[r²SCAN+U] VNiO3 (Cc, no. 9): ΔE_f = -1.9 eV per atom
[vdW-DF3-opt2] GaScBi2O6 (Cm, no. 8): ΔE_f = -2.1 eV per atom
[PBE] Cr4CN3 (P-6m2, no. 187): ΔE_f = -0.4 eV per atom
[HSEsol] NaMoSe2 (P-1): ΔE_f = -0.8 eV per atom
[r2SCAN] Mn2O3 (I4/m): ΔE_f = -1.9 eV per atom; vs observed: Mn2O3 (phase not stated): formation enthalpy -957.6 kJ/mol, or -1.985 eV/atom (298 K)
[r2SCAN] Pd2Cu3Zn4In (R-3m): ΔE_f = -0.3 eV per atom
[PBEsol] Ta2Ba3RaO9 (P3, no. 143): ΔE_f = -3.0 eV per atom
[r²SCAN+rVV10] Cs2TeSe2 (Imm2, no. 44): ΔE_f = -1.0 eV per atom
[r²SCAN+rVV10] PdK2Br6 (I4/m, no. 87): ΔE_f = -1.1 eV per atom
[r²SCAN+rVV10] Bi2Se3 (R-3c, no. 167), NM calculation: ΔE_f = -0.4 eV per atom; vs observed: Bi2Se3 (R-3m): formation enthalpy -139.6 kJ/mol (powder, 298 K, EMF of concentration cells)
[r²SCAN+rVV10] ArNiF4 (P21/c, no. 14): ΔE_f = -1.3 eV per atom
[r2SCAN] TiH2 (P63mc, no. 186): ΔE_f = -0.5 eV per atom; vs observed: TiH2 (phase not stated): formation enthalpy -144.3 kJ/mol (298 K)
[r²SCAN+rVV10] CrSeI (P42/mmc, no. 131): ΔE_f = -0.7 eV per atom
[r2SCAN] MgTb8O8Cl10 (P-3m1, no. 164): ΔE_f = -3.3 eV per atom
[r2SCAN] Hf2SrRaO6 (Cmmm, no. 65): ΔE_f = -3.6 eV per atom
[r²SCAN+U] MnScCl6 (C2): ΔE_f = -1.8 eV per atom